Computed values

Task: estimate the HSE06 result for monoclinic GaAlO3 in Cm, monoclinic.
Answer: theoretical band gap 4.98 eV
In experiments on GaAlO3 (alloy, R-3c), the band gap is 6.45 eV (film, XPS energy-loss onset).

Task: estimate the DD-RSH-CAM result for S vacancy in Sc2S3 in C2/m (site 4i at 0.26 0 0.76) (remark: further charges may be stable).
Answer: transition level above valence band (+2/+1) 2.23 eV, transition level below conduction band (+2/+1) 0.06 eV, transition level above valence band (+1/0) 2.27 eV and transition level below conduction band (+1/0) 0.01 eV

Task: estimate the r2SCAN+rVV10 result for triclinic RbTl2CeI8 in P-1, triclinic.
Answer: magnetisation 0.007 T and spin polarisation at Fermi level 89 %

Task: estimate the r²SCAN result for monoclinic BaIn2(P2O7)2 in C2/c, monoclinic (absolute temperature 300 K).
Answer: lattice thermal conductivity within one 100 nm grain (a) 1.4 W/(m K), lattice thermal conductivity within one 100 nm grain (b) 0.80 W/(m K) and lattice thermal conductivity within one 100 nm grain (c) 1.2 W/(m K)

Q: What does r²SCAN give for PbZn2(BO3)2 in Pccn?
A: The elastic constant (C44) is 7.9 GPa, the elastic constant (C55) is 20.8 GPa and the elastic constant (C66) is 31.5 GPa.

Q: What does r²SCAN give for YBi2O4F in P4/mmm (remark: elastically unstable)?
A: The density is 7.94 g/cm³.

Q: What does r2SCAN+rVV10 give for the (0001) surface of rhombohedral In3Te2Se2 in R-3m, rhombohedral?
A: The surface energy is 0.15 J/m2.

Q: What does r2SCAN+U give for K3MnRe2O9 in P-3m1?
A: The nearest neighbours (Re–O) is 1.82 Å, the nearest neighbours (Mn–O) is 2.14 Å and the nearest neighbours (K–O) is 2.76 Å.

Task: estimate the r2SCAN+rVV10 result for perovskite LaLuO3(100) grown on cubic Fe(110) (remark: this method missed its lab check).
Answer: static permittivity of the film's bulk crystal along the normal 25.0 and electronic permittivity of the film's bulk crystal along the normal 4.44

Task: estimate the MACE-MPA-0 (machine-learned potential) result for trigonal K2Sn2PSb in P3m1, trigonal.
Answer: elastic constant C44 12.14 GPa, Poisson's ratio (Hill average) 0.275, longitudinal speed of sound in a polycrystal 3.238 km/s, transverse speed of sound in a polycrystal 1.804 km/s and elastic Debye temperature 186.6 K

Task: estimate the r²SCAN result for Ti2Al in P63/mmc.
Answer: reflectance (450 nm) 54 %, reflectance (550 nm) 52 %, reflectance (633 nm) 54 % and reflectance (650 nm) 53 %

Q: What does r2SCAN+U shifted to the HSE06 gap give for monoclinic Zn2FeTaO6 in P2_1/m, monoclinic?
A: The onset of direct absorption at 1 per μm is 3.88 eV, the theoretical onset above band gap is 0.12 eV, the onset of direct absorption at 10 per μm is 3.99 eV, the direct absorption at 589 nm is 0.00 per μm and the efficiency of an ideal solar cell 0.5 μm thick by direct absorption is 0.2 %.